How well do first-principles methods describe B1 CaPo?

Lattice constant a: calculated: r2SCAN meta-GGA 6.539 Å; HSE06 hybrid DFT 6.539 Å | experiment: 6.514 Å (NaCl type, 298 K); 6.51 Å
Density: calculated: HSE06 hybrid DFT 5.92 g/cm³; r2SCAN+rVV10 6.02 g/cm³; HSEsol 6.09 g/cm³; r2SCAN meta-GGA 5.92 g/cm³; DFT (PBEsol) 6.14 g/cm³; HSE06+D3 6.31 g/cm³ | experiment: 6.04 g/cm³ (halite type)